DFT results

Compound  Symmetry  System  measured  Functional  Result
Ca-Rh-In compound CaRhIn₂  No. 63  -  -  r2SCAN  volume 22.2 Å3/atom
Si₄GeC₃  No. 215  -  -  PET-OMAD-S (machine-learned potential)  mixing enthalpy with respect to F4̄3m SiC and F4̄3m SiGe 367.8 meV atom⁻¹
MgZnO₂ (magnesium zinc oxide)  No. 156  uniaxial [0001] strain of +1.5%  -  PBEsol  softest optical mode frequency at q = 0 (negative if unstable) 129.1 cm^-1; average lattice thermal conductivity at room temperature 42.10 W/mK; lattice thermal conductivity perpendicular to the c axis at room temperature 47.20 W/mK; κph ∥ c at room temperature 31.89 W/mK; κl,avg (300 K, no isotope scattering) 45.75 W/mK
zincblende cadmium sulphide  -  biaxially strained by -1% in the (111) plane  unstrained CdS (F-43m): volume 24.81 Å³/atom (diffraction)  PBEsol  volume 24.6 Å3/atom
SnF₃ (tin fluoride)  No. 148  -  -  HSE06  calculated Eg (direct) 4.74 eV
Cu-Al compound Cu₂Al₃  No. 164  biaxially strained by +1% in the (0001) plane  unstrained Cu2Al3 (P-3m1): a = 4.106, c = 5.094 Å (powder)  PBEsol  lattice parameter a 4.139 Å; lattice constant c 4.966 Å; mass density 4.690 g/cm^3; mean nearest-neighbour (NN) spacing 2.456 Å; d_min(Al–first shell) 2.442 Å; maximum distance from Al to its first-shell neighbors 2.959 Å
Yb-Cu compound YbCu₅  No. 191  -  -  BEEF-vdW  formation energy per atom -0.15 eV/atom
Ru₂Ge₃ (ruthenium germanide)  No. 139  -  -  r2SCAN  elastic stiffness coefficient c13 107.6 GPa; elastic stiffness coefficient c33 276.2 GPa; elastic stiffness coefficient c44 57.45 GPa; largest local spin magnetic moment μ_spin 0.620 μB; Voigt-Reuss-Hill Poisson ratio ν_VRH 0.318; polycrystalline longitudinal sound velocity 5.253 km s⁻¹